Calculated properties

According to DFT-r2SCAN, Ca2Rh5Ga4 [No. 69] has a width of hyperbolic range of 0.00 eV and a mean interband ε2 from 800 to 2500 nm of 44.
At the DFT-r2SCAN level, ZrPtAl2 [Pnma] shows an interband ε2 (3 eV) of 17 and an interband ε2 (5 eV) of 11.
At the DFT-r2SCAN level, Sr2IrPt3In4 [P-4m2] (on the lattice of Sr2IrPt3Al4) shows an elastic constant C44 of 26.89 GPa, a Poisson's ratio (Hill average) of 0.441, a longitudinal speed of sound in a polycrystal of 4.336 km/s, a transverse speed of sound in a polycrystal of 1.408 km/s and an elastic Debye temperature of 177.6 K.
According to r2SCAN+U, NiCoP2O7 [No. 5] (remark: without LO-TO splitting) has a highest zone-center phonon frequency of 1148 cm⁻¹.
According to DFT-r2SCAN, Pd2Si [No. 62] has a shear modulus of 45.9 GPa, a Young's modulus of 127 GPa, a Poisson ratio of 0.39, a density of 9.39 g/cm³, a hydrostatic bulk modulus of 184 GPa and a universal anisotropy index of 2.2. Measurements on Pd2Si (Fe2P type, P-62m) find a density of 9.589 g/cm³ (X-ray density).
At the DFT-r2SCAN level, Ni3Mo2O8(TeO3) [No. 12] shows a volume of 12.0 Å³ per atom. As measured, it has a volume of 12.08 Å³/atom (293 K, diffraction).
According to r2SCAN+rVV10, Fm-3m Pt(111) on R-3 Y6WO12(10-11) has a shortest distance across of 2.02 Å and an interface dipole of 1.49 eV.
According to DFT-r2SCAN, VAl8 [No. 139] has a formation energy of -0.06 eV per atom.